Calculated properties

crystal  symmetry  method  maximum phonon wavenumber [cm⁻¹]  first moment of the normalized phonon density of states [cm⁻¹]  Debye temperature from the first moment of the phonon density of states [K]  largest phonon band gap [cm⁻¹]  zero-point energy [meV per atom]  cv at 298 K [J/g·K]  measured
CuTe2  Pa-3  r2SCAN meta-GGA  161  96  184  16  17.8  0.230  Debye temperature = 210 K (calorimetric, low-temperature specific heat)